Simulation summary

Q: What does DFT (r2SCAN) give for Cu3Nb2O8 (No. 2) (calculated at 300 K)?
A: The lattice thermal conductivity is 3.6 W/(m K), the isotopically pure lattice thermal conductivity is 3.6 W/(m K), the lattice thermal conductivity in 100 nm grains is 2.9 W/(m K), the lattice thermal diffusivity is 1.5 mm²/s, the isochoric heat capacity is 2.41 MJ/(m³ K) and the heat capacity weighted anharmonic linewidth percent of frequency is 3.3.
In experiments on it, the thermal conductivity is 6.1 W/(m K) (polycrystal, 95% dense, 295 K, xenon flash).

Q: What does DFT (r2SCAN) give for Zn2AlCr3S8 (R-3m) (at 600 K)?
A: The lattice thermal conductivity (a) is 8.8 W/(m K), the lattice thermal conductivity (b) is 8.8 W/(m K) and the lattice thermal conductivity (c) is 7.9 W/(m K).

Q: What does DFT (r2SCAN) give for N2TeTh2 (No. 139) (calculated at 600 K)?
A: The lattice thermal conductivity is 4.9 W/(m K), the isotopically pure lattice thermal conductivity is 4.9 W/(m K), the lattice thermal conductivity in 100 nm grains is 4.2 W/(m K), the lattice thermal diffusivity is 2.8 mm²/s, the isochoric heat capacity is 1.78 MJ/(m³ K) and the heat capacity weighted anharmonic linewidth percent of frequency is 2.2.

Q: What does DFT (r2SCAN) give for Er2SiO4Se (Pbcm) (at 300 K)?
A: The lattice thermal conductivity (a) is 2.4 W/(m K), the lattice thermal conductivity (b) is 3.9 W/(m K) and the lattice thermal conductivity (c) is 2.1 W/(m K).

Task: estimate the DFT (r2SCAN) result for monoclinic CdO6Sr2W (calculated at 300 K).
Answer: lattice thermal conductivity (a) 2.7 W/(m K), lattice thermal conductivity (b) 2.5 W/(m K) and lattice thermal conductivity (c) 2.8 W/(m K)

Task: estimate the r2SCAN+rVV10 result for AlP3Sr3 (No. 62) (calculated at 300 K).
Answer: lattice thermal conductivity (a) 1.8 W/(m K), lattice thermal conductivity (b) 4.2 W/(m K) and lattice thermal conductivity (c) 2.0 W/(m K)